Calculated properties

r2SCAN+rVV10 gives AlCo2Si2 in P-3m1 ((0001)-plane biaxial strain: +3%) a density of states N(E) averaged over approximately EF ± 0.2 eV of 0.330 states/eV per atom.
LDA gives B19 VPt in Pmma (remark: doubtful: the average over energy may be far from the value at the Fermi level itself, and can even change the other way) a density of states N(E) averaged over approximately EF ± 0.2 eV of 0.929 states/eV per atom.
PBEsol gives Ba2PtCu in R3m a density of states N(E) averaged over approximately EF ± 0.2 eV of 0.920 states/eV per atom, an average Fermi velocity of 3.026 10⁵ m/s, a Hill-averaged shear modulus GH of 7.53 GPa, a Young's modulus E in the Hill approximation of 20.08 GPa, an elastic tensor component C11 of 54.84 GPa and an elastic tensor component C12 of 25.70 GPa.
TM predicts that Sc6Al2O in Fm-3m has a density of states N(E) averaged over approximately EF ± 0.2 eV of 1.016 states/eV per atom.
PBEsol predicts that PtNb in Amm2 (uniaxial ε_[001] = +1%, ε⊥ = 0) has a density of states N(E) averaged over approximately EF ± 0.2 eV of 1.109 states/eV per atom, a strain energy Es of 1.651 meV per atom and an applied uniaxial stress (σ > 0 for tension) of 2.986 GPa.
revTPSS predicts that MnTe in P63/mmc has a density of states N(E) averaged over approximately EF ± 0.2 eV of 0.101 states/eV per atom and a largest local spin magnetic moment μ_spin of 4.003 μB. As measured, it has an ordered moment of 4.62 μB (for Mn, at 2 K, by neutron diffraction, on a single crystal).
r2SCAN predicts that IrAu3 in I4/mmm (on the lattice of IrPt3) has a density of states N(E) averaged over approximately EF ± 0.2 eV of 0.894 states/eV per atom, an average Fermi velocity of 3.322 10⁵ m/s, an intraband plasma frequency ωp (isotropic average) of 5.222 eV, a basal-plane Drude plasma energy ħω_p of 5.566 eV, a Drude plasma frequency for light polarized along c of 4.455 eV and a ρ0λ averaged over transport directions of 9.570 10⁻¹⁶ Ω m².
HSE06 gives the (001) surface of Ti2V2C3 in C2/m (14.8 Å film) (remark: doubtful: the cells may be in different spin or electronic states, so their differences needn't come from the stated change) a density of states N(E) averaged over approximately EF ± 0.2 eV of 0.252 states/eV per atom.
r2SCAN predicts that Au2AgSn in R3m has a density of states N(E) averaged over approximately EF ± 0.2 eV of 0.286 states/eV per atom.
MS-PBEl gives the (110) GaHfSc2 surface in P4/mmm (thickness t = 9.0 Å) a density of states N(E) averaged over approximately EF ± 0.2 eV of 1.127 states/eV per atom.
PBEsol gives RuTi2 in Cmcm a density of states N(E) averaged over approximately EF ± 0.2 eV of 0.792 states/eV per atom.
PBEsol gives Ga4Ca2Sr in Immm ((001)-plane biaxial strain: +1.2%) a density of states N(E) averaged over approximately EF ± 0.2 eV of 0.609 states/eV per atom, a strain energy Es of 2.168 meV per atom and a mean in-plane normal stress in the tension-positive convention of 0.973 GPa.
PBEsol gives SnIrRuTi in I-4m2 a density of states N(E) averaged over approximately EF ± 0.2 eV of 0.311 states/eV per atom, an average Fermi velocity of 5.951 10⁵ m/s, a Hill-averaged shear modulus GH of 98.23 GPa, a Young's modulus E in the Hill approximation of 258.1 GPa, an elastic tensor component C11 of 327.8 GPa and an elastic tensor component C12 of 182.8 GPa.
HSE06 gives AuRbKBr3Cl in Pm a density of states N(E) averaged over approximately EF ± 0.2 eV of 0.396 states/eV per atom.
LDA predicts that CuZrGe in P63/mmc has a density of states N(E) averaged over approximately EF ± 0.2 eV of 0.376 states/eV per atom.
HSE06 predicts that PtCoSe4 in P2/m (uniaxial strain ε = +1.5% along [010]) has a density of states N(E) averaged over approximately EF ± 0.2 eV of 0.232 states/eV per atom.
r2SCAN gives Hf3C2F in P-3m1 (lattice parameters set to Hf3C2N values) a density of states N(E) averaged over approximately EF ± 0.2 eV of 0.281 states/eV per atom.
HSEsol+SOC predicts that In2Au3PdCa2 in P3m1 has a density of states N(E) averaged over approximately EF ± 0.2 eV of 0.386 states/eV per atom.
PBEsol gives ScTi2N in R-3m (lattice parameters set to Ti2GaN values) a density of states N(E) averaged over approximately EF ± 0.2 eV of 0.927 states/eV per atom, an average Fermi velocity of 2.450 10⁵ m/s, a Hill-averaged shear modulus GH of 72.98 GPa, a Young's modulus E in the Hill approximation of 193.2 GPa, an elastic tensor component C11 of 350.9 GPa and an elastic tensor component C12 of 106.2 GPa.
r2SCAN-L gives Al3Rh4W in I4/mmm a density of states N(E) averaged over approximately EF ± 0.2 eV of 0.863 states/eV per atom.
optB88-vdW gives RuC in Immm (on the lattice of RuB) a density of states N(E) averaged over approximately EF ± 0.2 eV of 0.870 states/eV per atom and an average Fermi velocity of 3.320 10⁵ m/s.
HSE06 predicts that omega-phase Ti (uniaxial strain ε = -0.75% along [0001]) has a density of states N(E) averaged over approximately EF ± 0.2 eV of 0.397 states/eV per atom, an average Fermi velocity of 2.157 10⁵ m/s, a strain energy Es of 0.766 meV per atom and an applied uniaxial stress (σ > 0 for tension) of -2.299 GPa.
HSE06 predicts that Nb2CSb MAX phase has a density of states N(E) averaged over approximately EF ± 0.2 eV of 0.406 states/eV per atom, a Hill-averaged shear modulus GH of 94.05 GPa, a Young's modulus E in the Hill approximation of 242.3 GPa, an elastic tensor component C11 of 284.0 GPa, an elastic tensor component C12 of 121.9 GPa and an elastic tensor component C13 of 151.4 GPa.
TM predicts that InSc2C in R-3m has a density of states N(E) averaged over approximately EF ± 0.2 eV of 0.448 states/eV per atom and an average Fermi velocity of 3.716 10⁵ m/s.